Simulation summary

Q: What does r2SCAN+rVV10 with HSE06 band edges give for Cl_S in zirconium trisulphide (ZrS3) (P21/m) (Wyckoff position 2e at (0.74, 0.25, 0.45)) (remark: further charges may be stable)?
A: The transition level ε(+1/0) measured from the VBM is 1.86 eV and the donor ionization energy (+1/0) is 0.12 eV.

Q: What does r2SCAN+rVV10 give for InGeS3 (C2/m)?
A: The second-order elastic constant C46 is 3.9 GPa.

Task: estimate the r2SCAN meta-GGA result for NaRhSe2 (P-3m1).
Answer: valence-band separation Ev1 − Ev2 0.18 eV

Q: What does r2SCAN meta-GGA give for La5Pt6 (Cmmm)?
A: The worst-axis resistivity scaling figure of merit ρ0 × λ is 21.4 ×10⁻¹⁶ Ω m².

Task: estimate the SCAN result for In2B3P5 (Imm2) (remark: doubtful: it includes the strain energy of another functional's geometry).
Answer: heat of formation -0.12 eV atom⁻¹

Q: What does r2SCAN meta-GGA give for W5CrIr6 (Immm)?
A: The W 5d PDOS at EF (states/eV/W atom) is 0.46, the Cr 3d PDOS at EF (states/eV/Cr atom) is 0.81 and the Ir 5d PDOS at EF (states/eV/Ir atom) is 0.28.

Q: What does r2SCAN+U give for Rb2CeInBr6 (P21/c)?
A: The volume is 39.6 Å3/atom.

Q: What does r2SCAN meta-GGA give for WZn6 (Fm-3m)?
A: The modulus of rigidity (G) is 58.2 GPa, the elastic modulus is 149 GPa, the negative ratio of transverse to axial strain is 0.28, the ρ is 8.67 g cm⁻³, the bulk modulus of elasticity is 115 GPa and the elastic anisotropy index Aᵁ is 0.88.

Task: estimate the r2SCAN meta-GGA result for PrCo4B (P6/mmm).
Answer: volume 12.9 Å3/atom
As measured, it has a volume of 13.02 Å³/atom (diffraction).

Q: What does r2SCAN+rVV10 with HSE06 band edges give for a XeF2(110)/cubic GaN(110) stack?
A: The valence band lineup (XeF2 measured from GaN) is -0.793 eV and the conduction band lineup (XeF2 measured from GaN) is 0.0830 eV.

Q: What does r2SCAN meta-GGA give for ZrTa2C2 (R-3m)?
A: The modulus of rigidity (G) is 166 GPa and the elastic modulus is 408 GPa.

Task: estimate the r2SCAN meta-GGA result for the (100) facet of YbTl (Pm-3m) (half a plane of Tl termination above Yb).
Answer: work function Φ 3.95 eV